DFT results

crystal & symmetry & method & volume [Å^3/atom] & measured \\
\hline
Ba$_2$IrNiZn$_6$ & #166 & r2SCAN & 21.5 & - \\
HfNb2 & Fd-3m & r2SCAN & 19.8 & - \\
Dy2S3 & Pnma & r2SCAN & 21.4 & volume = 21.38 Å³/atom (diffraction) \\
C$_{15}$H$_{12}$AuNO$_2$ & #2 & r2SCAN+rVV10 & 10.2 & - \\
Al$_6$LaPt & #123 & r2SCAN & 19.5 & - \\
Nb$_3$Si$_2$ & #127 & PET-OMat-S (machine-learned potential) & 16.1 & - \\
YCo4B4 & P42/nmc & r2SCAN & 9.6 & - \\
AsMgNi & #216 & r2SCAN+rVV10 & 15.6 & - \\
InGa3As4 & Amm2 & PBEsol & 24.0 & - \\
MnCoCuGa & F-43m & r2SCAN & 12.6 & - \\
NaNpO$_8$Te$_2$ & #2 & r2SCAN & 15.7 & - \\
Ruddlesden-Popper Sr3Cr2O7 & I4/mmm & r2SCAN+U & 12.3 & - \\